tetragonal Zr2Ru3In intermetallic (P4/mmm, #123), at the lattice parameters of Ta2Ru3In by DFT (r2SCAN) → bulk resistivity at room temperature 7.1 micro-ohm cm
rhombohedral Ag6SiF12 (R-3, #148) by DFT (r2SCAN) → principal EFG component Vzz at the Ag site 3.10 ×10²¹ V/m², EFG asymmetry (Ag) 0.34, principal EFG component Vzz at the Si site 0.13 ×10²¹ V/m², EFG asymmetry (Si) 0.00
tetragonal lanthanum iron silicide LaFe2Si2 (I4/mmm, #139) by DFT (r2SCAN) → atomic volume 17.1 A^3/atom
orthorhombic barium yttrium magnesium oxide BaY2MgO5(112) surface (Pnma, #62) by DFT (r2SCAN) → E_surf 1.29 J/m²
tetragonal LiNbIrAl intermetallic (P-42m, #111) by DFT (PBEsol) → electronic DOS in a window of about ±0.4 eV centered on the Fermi energy 0.255 states/eV per atom
rhombohedral SbAsTeSe2 (R3m, #160) by hybrid DFT (HSE06) → computed minimum vertical gap between the valence and conduction bands 0.25 eV, bandgap calculated with spin–orbit coupling (SOC) 0.09 eV
tetragonal ZrRu5Al4 intermetallic (P4/mmm, #123) by DFT (r2SCAN) → CIELAB lightness 69, CIELAB a* -2, b* value -5, C*ab 5
orthorhombic yttrium ruthenium germanide Y2Ru3Ge5 (Ibam, #72), n-type carriers by r2SCAN+SOC (remark: The undoped crystal's own electrons and holes change the coefficient by 10 μV/K or more up to 10²¹ per cm³ at 300 K, up to 10²¹ at 600 K and up to 10²¹ at 900 K, and the second set's often at heavier doping and lower temperature too. Those values, of which some even have their sign reversed, hang on the overlap, and on giving electrons and holes the same relaxation time. HSE06 gives these bands no gap) → peak relaxation-time-normalized power factor at 300 K 3.8 ×10¹⁰ W/(m K² s), peak relaxation-time-normalized power factor at 600 K 1.4 ×10¹⁰ W/(m K² s), peak relaxation-time-normalized power factor at 900 K 0.12 ×10¹⁰ W/(m K² s)
cubic Li2YAg intermetallic (F-43m, #216) by PET-OMAD-S (machine-learned potential) → bulk modulus K 40 GPa
rhombohedral cesium rubidium tin oxide CsRbSn2O3 (R-3m, #166) by DFT (r2SCAN) → median optical transition energy E_med 5.102 eV
LaAgC (C2/m) by DFT (r2SCAN) → modulus of rigidity (G) 20.8 GPa, modulus of elasticity in tension 56.6 GPa, ν 0.36, density 6.87 g cm⁻³, bulk modulus 62.5 GPa, universal anisotropic index 1.5
trigonal cesium lead manganese bromide Cs2PbMnBr6 (P-3m1, #164) by r2SCAN+U+rVV10 → modulus of the Mn atomic spin moment with SO coupling 4.57 μ_B
Pd6CuBi (P4/mmm) by DFT (r2SCAN) → product of resistivity and electron mean free path along the least favourable axis 20.7 ×10⁻¹⁶ Ω m²
orthorhombic Ru5IrGa6 intermetallic (Immm, #71) by DFT (r2SCAN) → reflection dip wavelength λ_dip 630 nm, reflectance at the local minimum of the reflection spectrum 25 %
rhombohedral scandium tungsten oxide Sc6WO12 (R-3, #148) by hybrid DFT (HSE06) → computed bandgap energy 4.79 eV
cubic strontium manganese iron oxide Sr2MnFeO6 (Fm-3m, #225) by r2SCAN+U → reflection dip wavelength λ_dip 710 nm, reflectance at the local minimum of the reflection spectrum 7 %
tetragonal dicobalt boride (I4/mcm, #140), +0.5% strain applied along the [110] axis by HSE12s (remark: doubtful: the cell isn't fully relaxed) → atomic volume 9.5 A^3/atom [expt.: unstrained Co2B (I4/mcm): volume 8.85 Å³/atom (diffraction)]
amorphous Fe58Nb20Cr11Sc11 by DFT (r2SCAN) (remark: a learned potential made the glass) → density 7.09 g cm⁻³
trigonal Y2PdAl6 intermetallic (P-3m1, #164) by PET-MAD-S 1.6 (machine-learned potential) → lowest q = 0 optical phonon frequency ν_opt (minus sign if imaginary) 96.81 1/cm
orthorhombic Sr2PdZn5 intermetallic (Cmcm, #63) by DFT (r2SCAN) → spectral extent of optical hyperbolicity 0.00 eV, average imaginary part of the interband relative permittivity (800–2500 nm) 54
tetragonal hafnium vanadium nitride HfVN (P4/nmm, #129) by DFT (r2SCAN) → modulus of rigidity (G) 158 GPa, modulus of elasticity in tension 390 GPa, ν 0.24, density 10.9 g cm⁻³, bulk modulus 247 GPa, universal anisotropic index 0.08
tetragonal rubidium sodium zinc oxide RbNaZnO2 (I4mm, #107) by G0W0+BSE → ground-state direct-exciton binding energy 1.202 eV, refractive index at 589 nm including excitonic effects 1.752
orthorhombic calcium copper germanide Ca3Cu2Ge3 (Cmcm, #63) by DFT (r2SCAN) → calcium 3d density of states at the Fermi energy per eV per calcium atom 0.27, copper 3d density of states at the Fermi energy per eV per copper atom 0.14, germanium 4s density of states at the Fermi energy per eV per germanium atom 0.018, germanium 4p density of states at the Fermi energy per eV per germanium atom 0.53
cubic cobalt nickel copper silicide CoNiCuSi (F-43m, #216) by DFT (r2SCAN) → D(EF) 0.29 per eV per atom